Task: estimate the r2SCAN+rVV10 result for Ge22Te5Se66S7 glass (at.%) (remark: a learned potential made the glass; its conductivities tend to be high).
Answer: minimum thermal conductivity at 300 K (Cahill-Pohl model) 0.25 W/m-K, high-temperature amorphous limit of thermal conductivity (Cahill–Pohl) 0.25 W/m-K, longitudinal acoustic velocity 2.16 km/s and transverse acoustic velocity 1.17 km/s

Task: estimate the r²SCAN result for F on N's site next to Ge on Ga's site in wurtzite GaN (P63mc).
Answer: transition level (3+/+) above Ev 0.86 eV

Task: estimate the r2SCAN+rVV10 result for ordered W0.75Mo0.25SeS (P-6m2) (temp. 300 K).
Answer: lattice thermal conductivity κL 65 W/m-K, lattice thermal conductivity κ_pure of isotopically pure material 78 W/m-K, lattice thermal conductivity including grain-boundary scattering (100 nm grains) 21 W/m-K, lattice thermal diffusivity αL 34 mm²/s, volumetric heat capacity at constant volume 1.89 MJ/(m³ K) and heat-capacity-weighted phonon–phonon linewidth in per cent of frequency 0.19

Q: What does PBEsol give for the (10-11) S2SeY4 surface (R-3m) (6.6 Å thick film)?
A: The surface formation energy is 1.23 J/m^2.

Measurements on Br3CsGe (R3m) find a highest zone-centre phonon of 160 cm⁻¹ (powder, unpolarised Raman).
Q: What does r2SCAN+rVV10 give for rhombohedral Br3CsGe (remark: without LO-TO splitting)?
A: The top zone-centre optical mode is 160 cm⁻¹.

Q: What does r2SCAN+SOC give for AsCrPd (Pnma)?
A: The orbital moment per Pd atom (M ∥ a) is 0.013 μB and the Pd orbital moment for magnetization along the b axis is 0.014 μB.

Task: estimate the r2SCAN+rVV10 result for AlLa6Te2 (P-62m).
Answer: μ_0M_s 0.057 T and spin polarization of the density of states at the Fermi level -6 %

Q: What does r2SCAN+rVV10 give for Fm-3m Ar(100) on Pa-3 FeS2(100)?
A: The interfacial work of separation is 0.213 J/m^2, the minimum interfacial distance is 3.23 Å and the dipole-induced potential shift at the interface is -0.599 eV.

Task: estimate the r2SCAN+rVV10 result for C2H4N6O2 (C2/c).
Answer: effective electron mass along c* 8.0 m_0, electron m* (∥ b) 18 m_0 and me*[100] 25 m_0

Task: estimate the r2SCAN+rVV10 result for CeNaSTe (R3m).
Answer: volume 28.7 A^3/atom

Task: estimate the r²SCAN result for La2MgIr3Al4 (P-4m2).
Answer: density of states at the Fermi energy 0.74 per eV per atom

Q: What does r²SCAN give for ordered NiGe0.5Si0.5 (Pmn2_1)?
A: The shortest Ni–Si bond length is 2.26 Å and the shortest Ni–Ge bond length is 2.33 Å.

Q: What does r2SCAN+D3(BJ) give for MgHgZn2S4 (I-42m)?
A: The electron effective mass m* is 0.21 m_0.

Task: estimate the r2SCAN+rVV10 result for Cs2HgCl (Cmcm).
Answer: volume 45.0 A^3/atom

Q: What does PBEsol give for CuFrO2 (Cmcm)?
A: The G_Hill is 11.56 GPa, the modulus of elasticity (Hill average) is 31.08 GPa, the ν_VRH is 0.344, the longitudinal acoustic velocity (polycrystalline average) is 2.867 km/s and the vt (polycrystal) is 1.399 km/s.

Task: estimate the r2SCAN+rVV10 result for the (10-13) AlK6Na3Sb4 surface (P6_3/mmc) (remark: may be polar).
Answer: surface formation energy 0.44 J/m^2

Task: estimate the r2SCAN+U result for ordered K1.5Na0.5FeO4 (P-3m1).
Answer: E(VB) − E(VB−1) in the spin channel of the valence-band maximum 0.00 eV

Q: What does r²SCAN give for CoMn6Ru (P4/mmm)?
A: The site magnetic moment (max.) is 3.64 μB, the μ_0M_s is 0.97 T and the Fermi-level spin polarization magnitude is 24 %.

Q: What does r2SCAN+rVV10 give for rhodium(110) (Fm-3m)/lanthanum aluminate (110) (Pm-3m) (remark: this method failed a lab check: work of separation)?
A: The interfacial work of separation is 1.75 J/m^2.

Q: What does r2SCAN+rVV10 give for ordered SrSe0.75S0.25 (Pm-3m)?
A: The bulk modulus is 48 GPa.

Q: What does PBEsol give for the (010) CuNi3SbSn2 surface (Cm) (6.0 Å thick film)?
A: The work function Φ is 4.58 eV.

Q: What does HSE06 with spin-orbit coupling give for ferroelectric P2S6Sn2 (with r2SCAN cell and atomic positions)?
A: The calculated bandgap energy is 2.77 eV.

Task: estimate the r²SCAN result for Ca3N4 (C2/m).
Answer: lightness in the CIE L*a*b* color space 66, color coordinate a* 5, CIELAB b* -1 and CIELAB chroma C* 5

Q: What does G0W0 with spin-orbit coupling give for Ge2O5Sr (C2/c)?
A: The calculated bandgap energy is 5.99 eV.

Q: What does r²SCAN give for O3-NaO2Rh?
A: The bandgap pressure coefficient αP is 17.3 meV/GPa, the calculated derivative of the band gap with respect to ln V is -2.23 eV, the calculated direct band gap deformation potential ∂Eg,dir/∂ln V is -1.75 eV and the bulk modulus −V(∂P/∂V) is 129 GPa.

Task: estimate the WC result for the (110) BrI2Na3 surface (I4/mmm) (12.6 Å thick film).
Answer: calculated direct band gap 3.758 eV

Q: What does r2SCAN+SOC give for electrons in Bi2(CO3)3 (I213)?
A: The 900 K Seebeck coefficient when doped to 1e+18 carriers per cubic centimeter is -757 uV/K, the 900 K Seebeck coefficient when doped to 1e+19 carriers per cubic centimeter is -559 uV/K, the 900 K Seebeck coefficient when doped to 1e+20 carriers per cubic centimeter is -361 uV/K and the 900 K Seebeck coefficient when doped to 1e+21 carriers per cubic centimeter is -166 uV/K.

Q: What does r²SCAN give for Cr2PtRh9 (P-1)?
A: The Cr 3d partial density of states at the Fermi level per eV per Cr atom is 0.86, the Rh 4d partial density of states at the Fermi level per eV per Rh atom is 1.01 and the Pt 5d partial density of states at the Fermi level per eV per Pt atom is 0.68.

Q: What does HSE06 give for La2CoO5 (P1)?
A: The calculated smallest direct gap is 1.71 eV.

Task: estimate the r²SCAN result for post-perovskite CaIrO3.
Answer: C11 417 GPa, C12 102 GPa, C13 77.6 GPa, C22 239 GPa, C23 133 GPa and C33 363 GPa

Q: What does r²SCAN give for AuSi2Ti2 (P4/mbm)?
A: The volume is 15.1 A^3/atom.

Task: estimate the r²SCAN result for Ni2BeSi2 (P3m1).
Answer: crystallographic density Dx 5.35 g/cm3, cohesive energy 4.91 eV atom⁻¹ and Fermi-level density of states 0.223 per eV per atom